First-principles data

crystal, space group, measured, theory, result
PbU4O12, C2/m, -, r²SCAN+U, largest spin magnetic moment in an atom-centered sphere 0.90 μB; average spin splitting within 1 eV below the valence band maximum 0.006 eV; avg. spin splitting (CBM to CBM + 1 eV) 0.006 eV; E(best non-AM order) − E(best AM order) 0.1 meV per magnetic atom
MnPd2Te3, C2/m, -, DFT (r2SCAN), largest spin magnetic moment in an atom-centered sphere 4.01 μB
MnTiO3, C2/m, "MnTiO3 (R-3): ordered moment 4.55 μB (powder, for Mn, 4.2 K, neutron diffraction)", r²SCAN+U, largest spin magnetic moment in an atom-centered sphere 4.19 μB
Mn2Ir5GeB2, P4/mbm, -, DFT (r2SCAN), largest spin magnetic moment in an atom-centered sphere 4.10 μB; E(best non-AM order) − E(best AM order) -60 meV per magnetic atom
Y2MnC4, P-1, -, DFT (r2SCAN), largest spin magnetic moment in an atom-centered sphere 2.20 μB
Ti7Ga3, C2/m, -, DFT (r2SCAN), largest spin magnetic moment in an atom-centered sphere 0.81 μB
Cs2NpSe3, C2/m, -, r²SCAN+rVV10, largest spin magnetic moment in an atom-centered sphere 3.09 μB
VPd12Zn3, P4/mmm, -, DFT (r2SCAN), largest spin magnetic moment in an atom-centered sphere 1.49 μB
LiFeSi2O6 pyroxene, P21/c, -, r²SCAN+U, largest spin magnetic moment in an atom-centered sphere 3.98 μB; E(best non-AM order) − E(best AM order) -3.6 meV per magnetic atom
Gd6CrSi2S14, P1, -, DFT (r2SCAN), largest spin magnetic moment in an atom-centered sphere 6.97 μB
Sr2Ru3O8, C2/m, -, DFT (r2SCAN), largest spin magnetic moment in an atom-centered sphere 1.05 μB
C10H24Mn2O14, P-1, -, r²SCAN+rVV10, largest spin magnetic moment in an atom-centered sphere 4.18 μB